DFT results

Calculations on TlVO3 [Pbcm] with r²SCAN+rVV10 yield a crystal density of 6.25 g/cm3, a signed distance to the hull of all other phases (positive above) of 5 meV atom⁻¹ and a crystal binding energy relative to isolated atoms of 5.28 eV/atom. In experiments on TlVO3 (Pbcm), the density is 6.09 g/cm³ (290 K).

Calculations on Hf2NbCN2 [P3m1] with PET-OMAD-S (machine-learned potential) yield a softest optical mode frequency at q = 0 (negative if unstable) of 103.9 cm⁻¹.

With DFT-PBEsol, we obtain for C15 ZrMo2 (-1.2% biaxial strain in the (001) plane) a theoretical electronic band gap of 0.00 eV. In experiments on unstrained ZrMo2 (Laves, Fd-3m), the band gap is 0 eV (a metal, no gap).

With DFT (r2SCAN), we obtain for InAlN2 [P3m1] (+1.6% biaxial strain in the (0001) plane) a theoretical electronic band gap of 1.42 eV. In the lab, Al0.5In0.5N (alloy, wurtzite, P63mc) shows an optical gap of 2.56 eV (film, sputtered on sapphire, degenerate n-type 10^20-10^21 cm-3, Burstein-Moss shifted).

With DFT-PBEsol, we obtain for MoTaW2 [P4/mmm] a ρ × λ (directional average) of 9.866 10⁻¹⁶ Ω m², an in-plane ρλ product of 9.966 10⁻¹⁶ Ω m², a ρλ product along [001] of 9.672 10⁻¹⁶ Ω m², a Poisson's ratio (Hill) of 0.305, a speed of sound (longitudinal, polycrystalline) of 5.206 km/s and a polycrystalline transverse sound velocity of 2.757 km/s.

With VASP (PBEsol with hybrid band edges), we obtain for GaAs–40% GaSb solid solution with 10^18.85 cm⁻³ Be doping, grown at 500 °C (anion share 0.5) a log10 of the p-type carrier density in 1/cm³ of 18.85, a log₁₀ of the concentration of compensating charges in cm⁻³ of 13.09 and a dopant chemical potential relative to saturation of -0.172 eV.

With DFT (r2SCAN), we obtain for LiGaH4 [I41/a] a crystal density of 2.28 g/cm3, a signed distance to the hull of all other phases (positive above) of 46 meV atom⁻¹ and a crystal binding energy relative to isolated atoms of 2.41 eV/atom.

With HSE06 with spin-orbit coupling, we obtain for CaBi2Te2S2 [R-3m] a theoretical electronic band gap of 0.11 eV.

With PBEsol with the coupling to phonons, we obtain for Ac3Pt5 [P-62m] a Sommerfeld coefficient of 9.74 mJ/(mol K²).

With r²SCAN+U, we obtain for RbNiO2 [Pna21] a magnetic moment of 0.00 μB per atom.

With DFT-PBEsol, we obtain for hexagonal close-packed Zr (+1% biaxial strain in the (0001) plane) an average DOS within approximately ±0.2 eV of the Fermi level of 0.999 states/eV per atom, an average band velocity magnitude at EF of 2.914 10⁵ m/s, a free-carrier plasma energy averaged over all directions of 4.103 eV, an in-plane Drude plasma frequency of 3.969 eV, a c-axis Drude plasma frequency of 4.359 eV and a ρ × λ (directional average) of 12.94 10⁻¹⁶ Ω m².

With DFT (r2SCAN), we obtain for SrAu3Ga2 [P6/mmm] a mean atomic volume of 20.7 Å^3/atom.

Calculations on CoAgCu2Al6 [P3m1] (+2.25% shear strain between [1-100] and [11-20]) with DFT-PBEsol yield a theoretical electronic band gap of 0.00 eV.

Calculations on Ba2ZrS4 [I4/mmm] with r²SCAN+rVV10 (remark: without LO-TO splitting) yield a highest optical phonon frequency at Γ of 367 cm⁻¹.

With DFT (r2SCAN), we obtain for Cs3CrN3 [C2/m] a magnetic moment of 0.00 μB per atom.

Calculations on cubic KTaO3 (+0.75% biaxial strain in the (001) plane) with WC yield a theoretical minimum direct band gap of 2.715 eV. Experimentally, unstrained KTaO3 (Pm-3m) has a smallest direct gap of 4.15 eV (295 K, spectroscopic ellipsometry).